DFT results

| crystal | symmetry | case | theory | remark | result | experimental value |
|---|---|---|---|---|---|---|
| (10-10)-oriented Ni12Tm2As7 surface | P-6, no. 174 | NM calculation | r2SCAN | - | surface energy per unit area 1.08 J/m2 | - |
| AlCuTeS | Cc, no. 9 | S-on-Te antisite defect (STe) | HSE06 | - | ε(0/2-) − E_v 2.46 eV; E_c − ε(0/2-) 0.02 eV | - |
| Rh0.5Ni1.5Si | Pnma, no. 62 | statistically disordered mixed crystal | r2SCAN | - | formation enthalpy -0.59 eV atom⁻¹ | - |
| In2Sc3 | R-3m, no. 166 | - | r2SCAN | - | shear modulus 41.3 GPa; elastic modulus 104 GPa; Poisson's ratio (μ) 0.25; density 5.28 g/cm3; hydrostatic bulk modulus 70.1 GPa; universal anisotropy factor A_U 1.9 | - |
| Zn2SrBa2Ge2 | R-3m, no. 166 | - | r2SCAN+rVV10 | - | bulk modulus B_0 31 GPa | - |
| Au4Pt | I4/m, no. 87 | biaxial ε_∥ = -0.75%, (100) plane | PET-OMAD-S (machine-learned potential) | - | lowest zone-center optical phonon frequency (negative if imaginary) 82.78 cm^-1 | - |
| GaZn2SbO6 | R3, no. 146 | - | r2SCAN | - | conduction-band density-of-states effective mass 0.25 mₑ; electron effective density of states (Nc) at 300 K 3e+18 cm⁻³; energy offset of the second conduction band from the first 4.31 eV; m_h* 3.4 mₑ; hole DOS mass m_dh 7.0 mₑ; effective DOS N_v (T = 300 K) 4.7e+20 cm⁻³ | - |
| MgCdHgS3 | C222 | - | rMS-RPBEl | - | atomic volume 25.4 Å³/atom | - |
| (100)-oriented Mg24Er5 surface | I-43m, no. 217 | terminated by 4 Mg over 4 Mg and 2 Er | r2SCAN | - | WF 3.67 eV | - |
| Pb(001)/B2O3(01−11) | - | - | r2SCAN+rVV10 with HSE06 band edges | - | barrier height Φ_Bn 2.77 eV | - |
| spinel Cr2CdS4 | - | - | r2SCAN | - | bulk-to-shear modulus ratio 2.59; longitudinal speed of sound 5.67 km s⁻¹; sound velocity v_T (shear mode) 2.86 km s⁻¹; mean acoustic wave velocity 3.21 km s⁻¹; T_Debye 355 K; lower limit of lattice thermal conductivity 0.88 W m-1 K-1 | Debye temperature 415 K (calorimetric, from heat capacity, 172-673 K) |
| Ta2V2C3 | C2/m | - | r2SCAN | - | absorption cross section per unit volume of a small sphere in water from 400 to 700 nm 13 μm²/μm³; absorption cross section per unit volume of a small sphere in water from 700 to 1350 nm 5.3 μm²/μm³ | - |
| Zn2MgS3 | Imm2, no. 44 | S-on-Zn antisite defect (SZn) | r2SCAN with HSE06 band edges | - | unpaired-spin count for q = +2 0.00; unpaired-spin count for q = +1 1; unpaired-spin count for q = 0 0.00; unpaired-spin count for q = -1 1; unpaired-spin count for q = -2 0.00 | - |
| Ga4SiSe7 | Pc, no. 7 | - | r2SCAN+rVV10 shifted to the HSE06 gap | - | principal refractive index at 589 nm (6° from a) 2.81; b-axis refractive index at 589 nm 2.82; refractive index at 589 nm for light polarized nearly perpendicular to the ab plane 2.96 | - |
| Li2PbCdBr6 | R3 | - | HSE06 | - | computed lowest direct bandgap 4.12 eV; computed E_gap with SO coupling 3.58 eV; computed minimum direct band gap with spin-orbit coupling 3.67 eV | - |
| Ca2SrAs2 | P-3m1, no. 164 | absolute temperature 600 K | r2SCAN+rVV10 | - | phonon frequency below which 50% of the heat is carried 57 cm^-1; phonon frequency below which 90% of the heat is carried 115 cm^-1 | - |
| Ba5In4Te4S7 | Imm2 | - | HSE06 | - | computed band gap 2.05 eV | band gap 2.13 eV (optical absorption edge) |
| BeGeP2 | I-42d, no. 122 | substitutional Co impurity at the Ge site (CoGe), Δμ at the growth limit of lowest defect ΔH_f | r2SCAN with HSE06 band edges | - | defect formation energy with E_F halfway between the VBM and CBM 1.84 eV | - |
| AlBeHgCuTe4 | Pc, no. 7 | - | r2SCAN | - | formation enthalpy -0.37 eV atom⁻¹ | - |
| CoCrTaTi | F-43m, no. 216 | - | r2SCAN | - | unscreened free-carrier plasma energy ħω_p 3.16 eV; ħω of the lowest plasmon 10.63 eV; α_s (opaque sample) 39 %; luminous transmittance of a 10 nm thick film 13 %; mean interband ε″ (800–2500 nm) 51 | - |
| orthorhombic AuSn4(001) on top of rhombohedral GeSb2Te4(0001) | - | - | r2SCAN+rVV10 | - | minimum distance across the interface d_min 3.10 Å | - |
| Pt4PdMgAs | P4/mmm, no. 123 | - | r2SCAN | - | formation enthalpy -0.53 eV atom⁻¹ | - |
| InNaK2Br4 | P2/m, no. 10 | - | SevenNet-l3i5 (machine-learned potential) | without LO-TO splitting | highest Γ-point phonon frequency 128 cm^-1 | - |
| Co8TaZrHf2 | R3m, no. 160 | - | r2SCAN | - | ρλ product along the least favorable axis 25.0 ×10⁻¹⁶ Ω m²; spin polarization of the current 32 % | - |